We ran r2SCAN on Mn2Pd2Pt (Immm, orthorhombic) and found that its ΔE_hull is 35 meV per atom, its crystal binding energy relative to isolated atoms is 4.61 eV atom⁻¹, its Fermi-level density of states is 0.41 per eV per atom, its unrenormalised electronic heat capacity coefficient is 4.85 mJ/(mol K²), its mass density is 11.6 g/cc and its energy of formation including the spin-orbit interaction is -0.529 eV atom⁻¹.
We ran r2SCAN on NiRuW2 (P4/mmm, tetragonal) and found that its ΔE_hull is 70 meV per atom, its crystal binding energy relative to isolated atoms is 6.69 eV atom⁻¹, its Fermi-level density of states is 0.56 per eV per atom, its unrenormalised electronic heat capacity coefficient is 5.28 mJ/(mol K²), its mass density is 15.77 g/cc and its energy of formation including the spin-orbit interaction is 0.042 eV atom⁻¹.
We ran r2SCAN on Hf3MnRu4 (P4/mmm) and found that its ΔE_hull is 27 meV per atom, its crystal binding energy relative to isolated atoms is 6.59 eV atom⁻¹, its Fermi-level density of states is 0.44 per eV per atom, its unrenormalised electronic heat capacity coefficient is 8.24 mJ/(mol K²), its mass density is 12.8 g/cc and its energy of formation including the spin-orbit interaction is -0.659 eV atom⁻¹.
We ran r2SCAN on Ga8La3Rh3 (Immm, orthorhombic) and found that its ΔE_hull is 69 meV per atom, its crystal binding energy relative to isolated atoms is 4.40 eV atom⁻¹, its Fermi-level density of states is 0.60 per eV per atom, its unrenormalised electronic heat capacity coefficient is 19.7 mJ/(mol K²) and its mass density is 7.90 g/cc.
When AuIn2Pt2 (P4/mbm, tetragonal) is calculated with r2SCAN, the ΔE_hull is 69 meV per atom, the crystal binding energy relative to isolated atoms is 4.35 eV atom⁻¹, the Fermi-level density of states is 0.33 per eV per atom, the unrenormalised electronic heat capacity coefficient is 3.85 mJ/(mol K²), the mass density is 14.62 g/cc and the energy of formation including the spin-orbit interaction is -0.397 eV atom⁻¹.
We ran r2SCAN on In5Pt (I4/mcm, tetragonal) and found that its ΔE_hull is 39 meV per atom, its crystal binding energy relative to isolated atoms is 3.22 eV atom⁻¹, its Fermi-level density of states is 0.18 per eV per atom, its unrenormalised electronic heat capacity coefficient is 2.58 mJ/(mol K²), its mass density is 9.20 g/cc and its energy of formation including the spin-orbit interaction is -0.262 eV atom⁻¹.
We ran r2SCAN on Ga2Mg2Pt (C2/m, monoclinic) and found that its ΔE_hull is 51 meV per atom, its crystal binding energy relative to isolated atoms is 3.48 eV atom⁻¹, its Fermi-level density of states is 0.32 per eV per atom, its unrenormalised electronic heat capacity coefficient is 3.80 mJ/(mol K²), its mass density is 6.96 g/cc and its energy of formation including the spin-orbit interaction is -0.515 eV atom⁻¹.
When Ag3PdSr4 (Pmm2, orthorhombic) is calculated with r2SCAN, the ΔE_hull is 6 meV per atom, the crystal binding energy relative to isolated atoms is 2.86 eV atom⁻¹, the Fermi-level density of states is 0.51 per eV per atom, the unrenormalised electronic heat capacity coefficient is 9.52 mJ/(mol K²) and the mass density is 5.31 g/cc.
When MnP2Rh (Pmc21, orthorhombic) is calculated with r2SCAN, the ΔE_hull is 72 meV per atom, the crystal binding energy relative to isolated atoms is 4.49 eV atom⁻¹, the Fermi-level density of states is 0.38 per eV per atom, the unrenormalised electronic heat capacity coefficient is 3.60 mJ/(mol K²) and the mass density is 6.81 g/cc.
When CuIn3 (Pnma) is calculated with r2SCAN, the ΔE_hull is 79 meV per atom, the crystal binding energy relative to isolated atoms is 2.75 eV atom⁻¹, the Fermi-level density of states is 0.36 per eV per atom, the unrenormalised electronic heat capacity coefficient is 3.36 mJ/(mol K²) and the mass density is 7.82 g/cc.
We ran r2SCAN on Ge4Nb3Sc2 (Pnma, orthorhombic) and found that its ΔE_hull is 0.0 meV per atom, its crystal binding energy relative to isolated atoms is 5.55 eV atom⁻¹, its Fermi-level density of states is 0.33 per eV per atom, its unrenormalised electronic heat capacity coefficient is 7.02 mJ/(mol K²) and its mass density is 6.90 g/cc.
When CuIn4S8Sn (R3m, rhombohedral) is calculated with r2SCAN, the ΔE_hull is 40 meV per atom, the crystal binding energy relative to isolated atoms is 3.53 eV atom⁻¹, the Fermi-level density of states is 0.18 per eV per atom, the unrenormalised electronic heat capacity coefficient is 5.9 mJ/(mol K²), the mass density is 4.76 g/cc and the energy of formation including the spin-orbit interaction is -0.646 eV atom⁻¹.
We ran r2SCAN on B6LaMn2 (Immm, orthorhombic) and found that its ΔE_hull is 30 meV per atom, its crystal binding energy relative to isolated atoms is 5.81 eV atom⁻¹, its Fermi-level density of states is 0.25 per eV per atom, its unrenormalised electronic heat capacity coefficient is 5.22 mJ/(mol K²) and its mass density is 5.99 g/cc.
When Ag5Ca4Cu2 (P2/m, monoclinic) is calculated with r2SCAN, the ΔE_hull is 58 meV per atom, the crystal binding energy relative to isolated atoms is 2.97 eV atom⁻¹, the Fermi-level density of states is 0.34 per eV per atom, the unrenormalised electronic heat capacity coefficient is 8.7 mJ/(mol K²) and the mass density is 5.52 g/cc.
In experiments on C2La (I4/mmm), the density is 5.35 g/cm³ (293 K). We ran r2SCAN on C2La (C2/c, monoclinic) and found that its ΔE_hull is 0.0 meV per atom, its crystal binding energy relative to isolated atoms is 6.71 eV atom⁻¹, its Fermi-level density of states is 0.28 per eV per atom, its unrenormalised electronic heat capacity coefficient is 2.01 mJ/(mol K²) and its mass density is 5.22 g/cc.
Experiment gives LaNi2P2 (I4/mmm) a Sommerfeld coefficient of 7.4 mJ/(mol K²) (at low temperatures, from the heat capacity, on a polycrystal). We ran r2SCAN on LaNi2P2 (I4/mmm, tetragonal) and found that its ΔE_hull is 14 meV per atom, its crystal binding energy relative to isolated atoms is 5.06 eV atom⁻¹, its Fermi-level density of states is 0.61 per eV per atom, its unrenormalised electronic heat capacity coefficient is 7.20 mJ/(mol K²) and its mass density is 6.59 g/cc.
When Ga3PdSc3Si2 (P-62m, hexagonal) is calculated with r2SCAN, the ΔE_hull is 22 meV per atom, the crystal binding energy relative to isolated atoms is 4.54 eV atom⁻¹, the Fermi-level density of states is 0.41 per eV per atom, the unrenormalised electronic heat capacity coefficient is 8.73 mJ/(mol K²) and the mass density is 5.54 g/cc.
When La2Rh5Cu2In (P4/mbm) is calculated with r2SCAN, the ΔE_hull is 66 meV per atom, the crystal binding energy relative to isolated atoms is 5.00 eV atom⁻¹, the Fermi-level density of states is 0.77 per eV per atom, the unrenormalised electronic heat capacity coefficient is 18.1 mJ/(mol K²) and the mass density is 9.88 g/cc.
We ran r2SCAN on ordered MnFeNiGa0.5Al0.5 (P-4m2, tetragonal) and found that its ΔE_hull is 112 meV per atom, its crystal binding energy relative to isolated atoms is 4.15 eV atom⁻¹, its Fermi-level density of states is 0.58 per eV per atom, its unrenormalised electronic heat capacity coefficient is 5.44 mJ/(mol K²) and its mass density is 7.53 g/cc.
We ran r2SCAN on AlAu6Sr12 (Im-3, cubic) and found that its ΔE_hull is 67 meV per atom, its crystal binding energy relative to isolated atoms is 2.92 eV atom⁻¹, its Fermi-level density of states is 0.80 per eV per atom, its unrenormalised electronic heat capacity coefficient is 35.9 mJ/(mol K²), its mass density is 5.48 g/cc and its energy of formation including the spin-orbit interaction is -0.515 eV atom⁻¹.
When Ag2Mg2Y (I4/mmm, tetragonal) is calculated with r2SCAN, the ΔE_hull is 58 meV per atom, the crystal binding energy relative to isolated atoms is 2.85 eV atom⁻¹, the Fermi-level density of states is 0.56 per eV per atom, the unrenormalised electronic heat capacity coefficient is 6.65 mJ/(mol K²) and the mass density is 5.30 g/cc.
When PdAu6Zn2 (C2/m) is calculated with r2SCAN, the ΔE_hull is 21 meV per atom, the crystal binding energy relative to isolated atoms is 3.25 eV atom⁻¹, the Fermi-level density of states is 0.26 per eV per atom, the unrenormalised electronic heat capacity coefficient is 5.40 mJ/(mol K²), the mass density is 15.89 g/cc and the energy of formation including the spin-orbit interaction is -0.188 eV atom⁻¹.
We ran r2SCAN on Ga3PdY (I-4m2, tetragonal) and found that its ΔE_hull is 23 meV per atom, its crystal binding energy relative to isolated atoms is 4.07 eV atom⁻¹, its Fermi-level density of states is 0.36 per eV per atom, its unrenormalised electronic heat capacity coefficient is 4.20 mJ/(mol K²) and its mass density is 7.39 g/cc.
We ran r2SCAN on Y2RuGeSi (C2/m) and found that its ΔE_hull is 119 meV per atom, its crystal binding energy relative to isolated atoms is 5.47 eV atom⁻¹, its Fermi-level density of states is 0.49 per eV per atom, its unrenormalised electronic heat capacity coefficient is 5.80 mJ/(mol K²) and its mass density is 6.21 g/cc.
We ran r2SCAN on Co2FeMn (P4/mmm, tetragonal) and found that its ΔE_hull is 19 meV per atom, its crystal binding energy relative to isolated atoms is 4.54 eV atom⁻¹, its Fermi-level density of states is 0.47 per eV per atom, its unrenormalised electronic heat capacity coefficient is 4.40 mJ/(mol K²) and its mass density is 8.22 g/cc.
We ran r2SCAN on Al2GaZn (P63/mmc, hexagonal) and found that its ΔE_hull is 62 meV per atom, its crystal binding energy relative to isolated atoms is 2.81 eV atom⁻¹, its Fermi-level density of states is 0.32 per eV per atom, its unrenormalised electronic heat capacity coefficient is 3.04 mJ/(mol K²) and its mass density is 4.96 g/cc.
When Ca2Y (P-3m1) is calculated with r2SCAN, the ΔE_hull is 93 meV per atom, the crystal binding energy relative to isolated atoms is 2.67 eV atom⁻¹, the Fermi-level density of states is 1.30 per eV per atom, the unrenormalised electronic heat capacity coefficient is 9.21 mJ/(mol K²) and the mass density is 2.38 g/cc.
When Ba4Sb3 (I-43d) is calculated with r²SCAN+rVV10, the ΔE_hull is 31 meV per atom, the crystal binding energy relative to isolated atoms is 3.75 eV atom⁻¹, the Fermi-level density of states is 1.10 per eV per atom, the unrenormalised electronic heat capacity coefficient is 18.06 mJ/(mol K²), the mass density is 5.33 g/cc and the energy of formation including the spin-orbit interaction is -1.290 eV atom⁻¹.
When GdOs2 (P63/mmc, hexagonal) is calculated with r2SCAN, the ΔE_hull is 0.0 meV per atom, the crystal binding energy relative to isolated atoms is 7.00 eV atom⁻¹, the Fermi-level density of states is 0.88 per eV per atom, the unrenormalised electronic heat capacity coefficient is 6.21 mJ/(mol K²), the mass density is 16.45 g/cc and the energy of formation including the spin-orbit interaction is -0.282 eV atom⁻¹.
In experiments on LaNiO3 (R-3c), the Sommerfeld coefficient is 11.7 mJ/(mol K²) (on a single crystal). In experiments on LaNiO3 (perovskite, R-3c), the density is 7.212 g/cm³ (from unit-cell volume). We ran r2SCAN on LaNiO3 (Pnma, orthorhombic) and found that its ΔE_hull is 0.0 meV per atom, its crystal binding energy relative to isolated atoms is 5.91 eV atom⁻¹, its Fermi-level density of states is 0.11 per eV per atom, its unrenormalised electronic heat capacity coefficient is 1.35 mJ/(mol K²) and its mass density is 7.23 g/cc.
When PuOsB4 (Cmmm) is calculated with r2SCAN, the ΔE_hull is 0.0 meV per atom, the crystal binding energy relative to isolated atoms is 6.59 eV atom⁻¹, the Fermi-level density of states is 0.32 per eV per atom, the unrenormalised electronic heat capacity coefficient is 4.62 mJ/(mol K²), the mass density is 12.81 g/cc and the energy of formation including the spin-orbit interaction is -0.579 eV atom⁻¹.
When Lu15O24Zr (C2, monoclinic) is calculated with r2SCAN, the ΔE_hull is 31 meV per atom, the crystal binding energy relative to isolated atoms is 7.27 eV atom⁻¹, the Fermi-level density of states is 0.18 per eV per atom, the unrenormalised electronic heat capacity coefficient is 16.8 mJ/(mol K²) and the mass density is 9.28 g/cc.